{"compound": "Hg2SiSeS3", "space_group": "P1", "method": "HSE", "average volume per atom [Å³/atom]": 24.4}
{"compound": "Fe3Ni", "space_group": "Cmmm", "method": "r²SCAN", "average volume per atom [Å³/atom]": 11.5}
{"compound": "ammonium squarate ((NH4)2C4O4)", "space_group": "P21/c", "method": "r²SCAN+rVV10", "average volume per atom [Å³/atom]": 8.4}
{"compound": "α-La2W2O9", "experiment": "volume = 13.37 Å³/atom (293 K, diffraction)", "method": "HSE", "average volume per atom [Å³/atom]": 13.6}
{"compound": "Ca4PBiS", "space_group": "I4mm", "system": "P = 1 GPa", "method": "r²SCAN", "average volume per atom [Å³/atom]": 29.0}
{"compound": "Ag2SiSe3", "space_group": "Cmc21", "method": "r²SCAN+rVV10", "average volume per atom [Å³/atom]": 24.2}
{"compound": "Rb2AsS3", "space_group": "C2/m", "method": "r²SCAN+rVV10", "average volume per atom [Å³/atom]": 33.4}
{"compound": "Sr2Zn2SiN4", "space_group": "P-1", "method": "r²SCAN", "average volume per atom [Å³/atom]": 16.1}
{"compound": "full-Heusler Fe2TiGe", "method": "r²SCAN+rVV10", "average volume per atom [Å³/atom]": 11.7}
{"compound": "SrYMg4Pt2", "space_group": "Amm2", "system": "under uniaxial strain of -2% in the [100] direction", "method": "HSE03", "average volume per atom [Å³/atom]": 23.0}
{"compound": "K3SnCl6", "space_group": "R-3", "method": "r²SCAN+rVV10", "average volume per atom [Å³/atom]": 30.3}
{"compound": "C8H16N2O4", "space_group": "P21", "method": "r²SCAN+rVV10", "average volume per atom [Å³/atom]": 8.3}
{"compound": "La2ThScNi4", "space_group": "P21/m", "method": "r²SCAN", "average volume per atom [Å³/atom]": 20.9}
{"compound": "SrMg2Pd2", "space_group": "I4/mmm", "method": "r²SCAN", "average volume per atom [Å³/atom]": 22.1}
{"compound": "Sr3Cd3Sb4", "space_group": "I-43d", "method": "r²SCAN", "average volume per atom [Å³/atom]": 30.0}
{"compound": "Ta3Nb3As3Sb2P", "space_group": "C2", "method": "r²SCAN+SOC", "average volume per atom [Å³/atom]": 18.5}
{"compound": "Mn3O4F2", "space_group": "P1", "method": "r²SCAN+U", "average volume per atom [Å³/atom]": 10.5}
{"compound": "ordered CdS0.8Se0.2", "space_group": "R3m", "system": "biaxially strained by -0.5% in the (0001) plane", "method": "Stillinger-Weber (force field)", "average volume per atom [Å³/atom]": 25.2}
{"compound": "Hg3SSe2", "space_group": "P3m1", "system": "under uniaxial strain of -2.4% in the [11-20] direction", "method": "Stillinger-Weber (force field)", "average volume per atom [Å³/atom]": 26.9}
{"compound": "Pd2In2Sn", "space_group": "Pmmn", "method": "r²SCAN", "average volume per atom [Å³/atom]": 20.4}
{"compound": "GeS2", "space_group": "Fdd2", "system": "-0.8% uniaxial strain along [010]", "experiment": "unstrained GeS2 (Fdd2): volume = 24.82 Å³/atom (diffraction)", "method": "GGA-PBEsol", "average volume per atom [Å³/atom]": 27.3}
{"compound": "C7H12Li2O11S", "space_group": "P-1", "method": "r²SCAN+rVV10", "average volume per atom [Å³/atom]": 8.7}
{"compound": "NH4LuP2O7", "space_group": "P21/c", "method": "r²SCAN", "average volume per atom [Å³/atom]": 11.6}
{"compound": "arsenic triselenide (As2Se3)", "space_group": "P-3m1", "system": "P = 2 GPa", "experiment": "As2Se3 (P21/c) at ambient pressure: volume = 25.93 Å³/atom (diffraction)", "method": "HSE06+D3", "average volume per atom [Å³/atom]": 22.0}